Simulation summary

Co in Fm-3m by r2SCAN => volume 10.8 Å³/atom [observed: volume = 11.17 Å³/atom (diffraction)]
YbNi4As2 in P42/mnm by r2SCAN => nearest neighbours (Ni–As) 2.37 Å, nearest neighbours (Yb–As) 2.86 Å
YHfIrZn in F-43m by LAK => volume 19.9 Å³/atom
SiO2-Al2O3-SrO glass (molar ratio 78.9:8.1:13) by r²SCAN+rVV10 (remark: a learned potential made the glass) => density 2.71 g/cm³
Hf5C4N in Immm, dilute point defect O_{N} by r2SCAN (remark: with a chemical potential of -3.81 eV for the replaced atom) => heat of solution from its element -5.66 eV
V4Fe3Ru2 in P-3m1 by r2SCAN => Curie temperature 633 K, mean field temperature 1130 K, Curie Weiss temperature 654 K
CdHgSeTe in Pm, ε = +1.6% along [001], all other strain components zero by Stillinger-Weber (force field) (remark: without LO-TO splitting) => highest zone-center phonon 230 cm-1
MgCdGe2O4 in Pmm2 by sX-LDA => theoretical smallest direct gap 0.894 eV, median energy of the optical transitions 3.980 eV
β-lithium orthotantalate in C2/c, interstitial Li (Li_{i}) diffusion, ion charge: 1, path: the easiest by r²SCAN on a learned potential's paths => migration barrier 0.36 eV
Rb2Pu2ZrSe6 in C2/m by r²SCAN+rVV10 shifted to the HSE06 gap => refractive index at 589 nm (nearly perpendicular to the ab plane) 2.21, refractive index at 589 nm (at 4° from a) 2.73, refractive index at 589 nm (along b) 2.82
Sr2CaWO6 in P21/c, Li on Sr's site, in the growth that favours it most by r²SCAN with HSE06 band edges => formation energy with Fermi level at valence band top (charge +1) 1.39 eV, formation energy with Fermi level at valence band top (charge 0) 1.95 eV, formation energy with Fermi level at valence band top (charge -1) 3.27 eV
Sr2Ag3AuIn4 in P-4m2 by r2SCAN => colour CIELAB (L*) 88, colour CIELAB (a*) -2, colour CIELAB (b*) 11, colour CIELAB (C*) 11
Cu2MgSiSe4 in I-42m by r2SCAN (remark: signs depend on the cell's orientation) => second-harmonic coefficient (d14) -16.4 pm/V
In8TeS2Se5 in P3m1, point defect V_{In}^{0} (site 7 of 8), 48-atom cell, chemical potentials of the pure elements by r²SCAN+D3(BJ) => formation energy 3.26 eV
La8Co2N in C2/m by r2SCAN => mean Bader basin volume (La) 32.3 Å³, mean Bader basin volume (Co) 25.5 Å³, mean Bader basin volume (N) 15.4 Å³
Fe5O(PO4)3 in P21/m by r²SCAN+U => mean Bader charge (Fe) 1.61 e, mean Bader charge (P) 3.88 e, mean Bader charge (O) -1.51 e
SrAu2O4 in I41/a, point defect Sr_{i} by r²SCAN with HSE06 band edges (remark: further charges may be stable) => unpaired electrons (charge +2) 0.00, unpaired electrons (charge +1) 1, unpaired electrons (charge 0) 0.00
Y2ScRu5B2 in P4/mbm by r2SCAN => states at the Fermi level per eV per atom of its element (Y 4d) 0.39, states at the Fermi level per eV per atom of its element (Sc 3d) 0.45, states at the Fermi level per eV per atom of its element (Ru 4d) 1.12, states at the Fermi level per eV per atom of its element (B 2p) 0.26
La2ScIr4Si3 in P-4m2 by r2SCAN => shear modulus 63.4 GPa, Young's modulus 168 GPa, Poisson ratio 0.32, density 10.6 g/cm³, hydrostatic bulk modulus 159 GPa, universal anisotropy index 0.10
TaV3Pt4 in Fmm2 by HSE06 => volume 14.5 Å³/atom
Na6OBr4 in R-3c by r²SCAN + spin-orbit coupling => valence spin splitting 0.00 meV, valence spin splitting coefficient α 0.00 eV Å, conduction spin splitting 0.00 meV, conduction spin splitting coefficient α 0.00 eV Å
Si7C in Pm by r2SCAN => density of states within about 0.4 eV of the Fermi level 0.071 states/eV per atom
ordered Mg0.25Zn0.75O in P-43m, at 8 GPa by PBEsol => lowest optical phonon at the zone centre (negative if imaginary) 116.5 cm⁻¹, mean lattice thermal conductivity at 300 K 29.10 W/(m K), mean lattice thermal conductivity at 300 K with a single isotope of each element 32.11 W/(m K)
Ga0.1875In0.8125As/AlSb heterojunction, strained to GaSb (001) by HSE06 + spin-orbit coupling => electron barrier from the first layer into the second 1.360 eV, hole barrier from the first layer into the second -0.125 eV, theoretical first layer's gap 0.221 eV, theoretical second layer's gap 1.456 eV